First-principles data

Within DFT (PBEsol), AlLi₈ [I4/mmm, tetragonal] is found to have a minimum optical phonon frequency ω_min at the Γ point (imaginary modes negative) of 185.8 1/cm.
Ag₂Cl₁₃ [P1̄, triclinic] was studied in r2SCAN+rVV10 (remark: metallic, and in good metals electrons carry most of the heat), where its bulk modulus divided by modulus of rigidity equals 2.50, its speed of longitudinal sound waves equals 2.65 km s⁻¹, its transverse elastic wave velocity vt equals 1.35 km s⁻¹, its average elastic wave velocity vm equals 1.52 km s⁻¹, its Debye temperature θD equals 152 K and its minimal lattice thermal conductivity (k_min) equals 0.34 W/m-K.
C₆H₄IN₃ [Cmce, orthorhombic] was studied in r2SCAN+rVV10, where its atomic volume equals 13 Å^3/atom. When it is measured, the volume is 13.14 Å³/atom (120 K, diffraction).
Within r2SCAN+rVV10, Y₂LaTl₃Se₆ [C2/m, monoclinic] is found to have an Y 4d orbital occupancy per atom of 1.7, a Se 4p orbital occupancy per atom of 4.6 and a Se 4p-band center vs. VBM (occupied states) of -2.49 eV.
Within r2SCAN meta-GGA, Cu₆Th [Pnma, orthorhombic] is found to have a thorium 6d density of states at the Fermi energy per eV per thorium atom of 0.86, a thorium 5f density of states at the Fermi energy per eV per thorium atom of 0.34 and a copper 3d density of states at the Fermi energy per eV per copper atom of 0.093.
Within r2SCAN+rVV10, Ag2MnSnTe4 [Pmn21] is found to have a DOS effective mass md* of the conduction band of 0.23 mₑ, a 300 K effective density of conduction-band states NC of 2.7e+18 cm⁻³, an energy separation to the next conduction band of the same spin of 0.15 eV, an effective hole mass of 0.73 mₑ, a m*_DOS,h of 1.1 mₑ and a VB effective density of states at 300 K of 3e+19 cm⁻³.
Hf2TaAu [P4/mmm] was studied in r2SCAN meta-GGA, where its unscreened Drude plasma frequency ħω_p equals 4.88 eV, its lowest bare plasma energy over all polarisations equals 3.56 eV, its lowest-energy plasmon equals 17.97 eV, its Q_LSP (−ε′/ε″) at 633 nm equals 0.20, its fraction of incident sunlight absorbed by an opaque specimen equals 39 % and its luminous transmittance T_lum for a 10 nm thin film equals 26 %.
Cs2Te3 [Cmc21] was studied in Slack's formula on r2SCAN's elastic constants, where its κ_lat at 300 K from Slack's equation equals 0.596 W/m-K.
Within r2SCAN meta-GGA, CrAgSe₂ [R3m, rhombohedral] is found to have a mean Ag on-site force constant of 42 N/m, a mean Cr on-site force constant of 159 N/m and a mean Se on-site force constant of 126 N/m.
Ga₃LaCa₂ [Cmmm, orthorhombic] was studied in r2SCAN meta-GGA, where its electronic DOS at the Fermi energy equals 0.42 per eV per atom.
Within r2SCAN meta-GGA, AlCaF₅ [Immm, orthorhombic] is found to have an electron effective mass m* of 0.62 mₑ.
TaSnSe₄ [C2/m, monoclinic] was studied in r2SCAN+rVV10, where its DOS at EF with SOC equals 0.43 per eV per atom.
Nb12IrGa3 [Pmmm] was studied in r2SCAN meta-GGA, where its formation enthalpy equals -0.3 eV atom⁻¹.
HfPbCa₂O₆ [P2₁/c, monoclinic] was studied in r2SCAN+SOC, where its band gap Eg including spin-orbit coupling (r2SCAN) equals 2.94 eV.
Pb₃CaGe₂O₈ [C2, monoclinic] (+1% uniaxial strain along [010], other dimensions held) was studied in r2SCAN meta-GGA, where its electron effective mass m* equals 1.28 mₑ.
Within HSE06+D3(BJ), 3R-WS2 [R3m] (+1.2% biaxial strain in the (0001) plane) is found to have a calculated band gap Eg of 1.4 eV. Experimentally, unstrained WS2 (3R, R3m) has an optical gap of 2.07 eV.
Within r2SCAN meta-GGA, FeSi-type RuSi [P2₁3, cubic] is found to have a bulk modulus B of 223 GPa.
27H-SiC [P3m1] (+1% biaxial strain in the (0001) plane) was studied in r2SCAN meta-GGA, where its energy difference ΔE with respect to the unstrained lattice equals 3.930 meV/atom and its average in-plane normal stress (+ tensile, − compressive) equals 5.981 GPa.
Within r2SCAN+rVV10 with HSE06 band edges, the hydrogen interstitial (Hᵢ) in In₂Ag₂Te₃S [C2, monoclinic] (in the growth that favours it most) (remark: further charges may be stable) is found to have a formation energy at the VBM for charge state +1 of 0.80 eV and a formation energy at the VBM for charge state -1 of 2.73 eV.
Within r2SCAN+rVV10 with HSE06 band edges, substitutional europium on the bismuth site (Eu_Bi) in BiSb₇Te₁₂ [C2/m, monoclinic] (in the growth that favours it most) (remark: further charges may be stable) is found to have a formation energy at the VBM for charge state -1 of 0.39 eV and a formation energy at the VBM for charge state -2 of 0.98 eV.
MnHfP [Pnma, orthorhombic] was studied in r2SCAN meta-GGA, where its elastic constant C11 equals 323 GPa, its elastic constant C12 equals 144 GPa, its elastic constant C13 equals 80.3 GPa, its elastic constant C22 equals 302 GPa, its elastic constant C23 equals 108 GPa and its elastic constant C33 equals 309 GPa.
ScCr2Zn [P4/nmm] (compare: mixture) was studied in DFT (PBEsol), where its V_PBEsol equals 14.37 Å^3/atom, its E_form at the PBEsol level equals -0.038 eV atom⁻¹ and its maximum local magnetic moment (PBEsol) equals 1.29 μB.
Within r2SCAN meta-GGA, Np₂AsON [P3m1, trigonal] is found to have a size of the O NMR quadrupolar coupling CQ of 1.07 MHz, a highest pure quadrupole resonance frequency of oxygen of 0.321 MHz, a principal EFG component Vzz at the N site of -0.57 ×10²¹ V/m², a N-site field-gradient asymmetry parameter of 0.00, a size of the N NMR quadrupolar coupling CQ of 0.280 MHz and a highest pure quadrupole resonance frequency of nitrogen of 0.210 MHz.
LiRb₂PCl₆ [Fm3̄m, cubic] was studied in r2SCAN+rVV10, where its formation enthalpy equals -1.6 eV atom⁻¹.